Task: estimate the RS-DDH result for monoclinic VH4O2Br2 (C2/m, monoclinic) (remark: not the ground state).
Answer: maximum local spin moment 2.678 μ_B

Q: What does HSE06 hybrid DFT give for tetragonal K3CrO8 (I-42m, tetragonal)?
A: The maximum local spin moment is 1.143 μ_B.

Q: What does DFT (PBEsol) give for cubic Laves phase YbCo2?
A: The maximum local spin moment is 1.362 μ_B.

Q: What does revTPSS give for monoclinic CoAgInSe3 (Cm, monoclinic) (remark: not the ground state)?
A: The maximum local spin moment is 2.357 μ_B.

Task: estimate the N12 result for orthorhombic Li3NpO4 (Fmmm, orthorhombic).
Answer: maximum local spin moment 2.183 μ_B

Q: What does AM05 give for tetragonal KLaRu2O6 (P4/mmm, tetragonal) (remark: doubtful)?
A: The maximum local spin moment is 0.058 μ_B.

Q: What does rVV10+SOC give for monoclinic CuBrCl (P21/m, monoclinic) (remark: doubtful)?
A: The maximum local spin moment is 0.121 μ_B.

Task: estimate the r2SCAN meta-GGA result for tetragonal Tl2VI5Br (I4mm, tetragonal) (at the lattice parameters of Cs2VI5Br).
Answer: maximum local spin moment 1.261 μ_B

Q: What does rVV10 give for tetragonal O (P42/mnm, tetragonal) (at a pressure of 4.5 GPa)?
A: The maximum local spin moment is 0.810 μ_B.

As measured, CuCrO2 (R-3m) has an ordered moment of 2.8 μB (single crystal, for Cr, 5 K, neutron diffraction).
Task: estimate the r2SCAN meta-GGA result for CuCrO2 (P63/mmc).
Answer: maximum local spin moment 2.744 μ_B

Q: What does r2SCAN meta-GGA give for monoclinic Ni2VPO7 (Cm, monoclinic)?
A: The maximum local spin moment is 1.685 μ_B.

Task: estimate the r2SCAN+D3(BJ) result for triclinic C7H7Cl2CuN7 (P-1, triclinic) (at a pressure of 3 GPa).
Answer: maximum local spin moment 0.594 μ_B

Q: What does HISS give for NdTlS2 (R-3m)?
A: The maximum local spin moment is 2.974 μ_B.

Task: estimate the DFT-LDA result for tetragonal Tl2MnSnSe4 (I-42m, tetragonal).
Answer: maximum local spin moment 4.325 μ_B

Task: estimate the r2SCAN+rVV10 result for trigonal V3MoSe2Te6 (P3m1, trigonal).
Answer: maximum local spin moment 1.369 μ_B

Task: estimate the r2SCAN meta-GGA result for orthorhombic Sr3LaRuZnO8 (Amm2, orthorhombic) ((100)-plane biaxial strain: +0.8%).
Answer: maximum local spin moment 2.013 μ_B, strain energy 1.048 meV atom⁻¹ and average in-plane normal stress (+ tensile, − compressive) 1.675 GPa

Task: estimate the HSE06 hybrid DFT result for tetragonal BaMnPF (P4/nmm, tetragonal).
Answer: maximum local spin moment 4.507 μ_B

Task: estimate the HSE06 hybrid DFT result for TlPrCdSe3 (Cmcm).
Answer: maximum local spin moment 2.000 μ_B

Task: estimate the r2SCAN meta-GGA result for BaInVF6 (P3m1) (spins up-up-down).
Answer: maximum local spin moment 1.523 μ_B and energy relative to the ferromagnetically initialized solution 0.003 meV per V atom

Task: estimate the r2SCAN+rVV10 result for rhombohedral InNiF6 (R-3, rhombohedral) (under uniaxial strain of +1.5% in the [0001] direction).
Answer: maximum local spin moment 2.248 μ_B

Task: estimate the r2SCAN meta-GGA result for Ca substituting for Na in NaSc2BiO6 (R3) (1 in 4).
Answer: maximum local spin moment 0.055 μ_B

Task: estimate the DFT-LDA result for cubic Li3Dy (Fm-3m, cubic).
Answer: maximum local spin moment 4.570 μ_B

Task: estimate the BEEF-vdW result for CuIn4GaO8 (F-43m).
Answer: maximum local spin moment 0.244 μ_B

Q: What does r2SCAN+SOC give for hexagonal CePdSb(11-20) (P63/mmc, hexagonal) (4.6 Å thick film)?
A: The maximum local spin moment is 0.963 μ_B and the magnitude of the largest atomic orbital magnetic moment is 0.200 μ_B.